Calculated properties

TaAl2 (P6/mmm) by DFT (PBEsol) → calculated density 8.148 g/cm³, average nearest-neighbor distance ⟨dNN⟩ 2.643 Å, unit-cell edge length a 4.471 Å, lattice constant c 2.765 Å, Al-site bond length averaged over the 3 nearest neighbours 2.581 Å
VBrF2 (I41/amd) by r2SCAN+U+rVV10 → calculated density 3.51 g/cm³
NbMgS2Cl (P3m1) by HSE06 hybrid DFT → computed VBM–CBM gap 1.29 eV
Hg3Nb2O2F8 (Cm) by HSE06 hybrid DFT → computed VBM–CBM gap 2.02 eV
CoTi2H6 (Fm-3m) by r2SCAN meta-GGA → calculated density 4.51 g/cm³, energy relative to competing phases 111 meV/atom, cohesive energy of the solid 3.38 eV/atom, total density of states (TDOS) at EF 0.45 per eV per atom
NbHf2C2N (P3m1) by r2SCAN meta-GGA → elastic constant C33 498.5 GPa, elastic constant C44 201.3 GPa, free-carrier plasma energy averaged over all directions 4.518 eV, ħω_p,ab 4.982 eV, c-axis unscreened plasma energy 3.404 eV, directionally averaged resistivity–mean free path product 15.82 10⁻¹⁶ Ω m²
ZrFe4P2H (P-4n2) by r2SCAN meta-GGA → volume per atom 11.5 A^3/atom
cubic perovskite ZnRbF3 by DFT (PBEsol) → calculated density 4.990 g/cm³, average nearest-neighbor distance ⟨dNN⟩ 2.222 Å, unit-cell edge length a 4.105 Å, Rb-site bond length averaged over the 12 nearest neighbours 2.902 Å [measured: a = 4.122 Å]
AlInSb2 (P-4m2) by PBEsol0 → computed direct band gap 1.518 eV
RbBr3 (I4/mcm), gap: HSE06, wavelength: 589, thickness: 500 by r2SCAN+rVV10 with independent particles and HSE06's gap, where absorption reaches 1 per μm → photon energy at which the absorption coefficient reaches 1 μm⁻¹ 2.98 eV
TiZrN2 (P-6m2) by DFT (PBE) → computed VBM–CBM gap 0.00 eV
TiWRuCu (P4mm) by WC → average DOS within approximately ±0.2 eV of the Fermi level 0.470 states/eV per atom, mean carrier speed at the Fermi energy 3.695 10⁵ m/s
NbSiP (Pnma) by the learned potential PET-MAD, at its own relaxed structure and not DFT's → MLFF-relaxed volume 15.10 A^3/atom, ΔEf (MLIP-only relaxation) -0.693 eV/atom, energy relative to competing phases after MLIP-only relaxation 49 meV/atom
CdSrSi (P-6m2) by DFT (PBE) → volume per atom 27.4 A^3/atom
TcSiP (C2/m) by r2SCAN meta-GGA → volume per atom 14.0 A^3/atom
Pb2CaTeO6 (P21/c) by r2SCAN+rVV10 → mean refractive index change per unit pressure 4.93 10⁻³ per GPa, stress-optical constant C_max 15.24 per TPa, highest AO figure of merit for longitudinal acoustic waves 13.6 10⁻¹⁵ s³/kg, maximum Brillouin figure of merit n⁷p²/(ρv) 141.6 10⁻⁹ m² s/kg
BiCd2O6P (Pnma) by r2SCAN meta-GGA → volume per atom 14.0 A^3/atom
NbNiCl6 (P312) by r2SCAN+U (remark: the magnetic order is undecided) → largest atom-resolved magnetic moment 1.65 μ_B, μ0M 0.00 T, energy gain of the FM state over the most stable alternative spin configuration -16 meV per magnetic atom
GaBr3 (P63/mmc) by r2SCAN+D4 → volume per atom 33.6 A^3/atom [measured: GaBr3 (P21/c): volume = 32.76 Å³/atom (diffraction)]
Ga3PAsSb (P3m1) by DFT (PBE) (remark: doubtful: it includes the strain energy of another functional's geometry) → formation enthalpy -0.24 eV/atom
LuNiAs (P-62m) by r2SCAN meta-GGA → net magnetic moment μ 0.00 μ_B/atom
Ga2ThB2 (I4/mmm) by r2SCAN meta-GGA → volume per atom 14.8 A^3/atom
TiAlRu2 (P4/mmm) by DFT (PBEsol) → Debye temperature from elastic constants 491.3 K
Al3SrLiP4 (P-43m) by PBE+D3 → volume per atom 22.4 A^3/atom
GaCBr, atomically thin sheet, two layers, parallel, Br over C by r2SCAN+D3(BJ) (remark: doubtful) → average DOS within approximately ±0.2 eV of the Fermi level 0.125 states/eV per atom
Al2GaV (I-4m2) by r2SCAN meta-GGA → volume per atom 14.3 A^3/atom
PdSrP (P63/mmc) by DFT (PBEsol) → ρ(300 K) 28.3 uOhm cm
antifluorite Li2S, +3% biaxial strain in the (110) plane by DFT (PBEsol) (remark: without LO-TO splitting) → maximum zone-center phonon frequency (no LO-TO splitting) 377 cm⁻¹ [measured: unstrained Li2S (Fm-3m): highest zone-centre phonon = 373 cm⁻¹ (powder, Raman spectroscopy)]
TaBiCs2O6 (Fm-3m) by HSE06 hybrid DFT → computed VBM–CBM gap 1.13 eV
Y2Os3Be (P63/mmc) by r2SCAN meta-GGA → calculated density 12.25 g/cm³, energy relative to competing phases 56 meV/atom, cohesive energy of the solid 6.32 eV/atom, total density of states (TDOS) at EF 0.65 per eV per atom
GaAg (P-6m2) by r2SCAN meta-GGA → lowest optical phonon frequency at Γ (imaginary shown as negative) 78.47 cm⁻¹, phonon resistivity ρph perpendicular to c at T = 300 K 12.60 uOhm cm, c-axis electron-phonon resistivity at 300 K 11.69 uOhm cm, total EPC strength λ 0.683, electronic mean free path at T = 300 K 9.227 nm
PbBi2Po2S2 (R-3m) by r2SCAN, of the electrons alone, at long wavelengths → Δn 0.628, n 4.514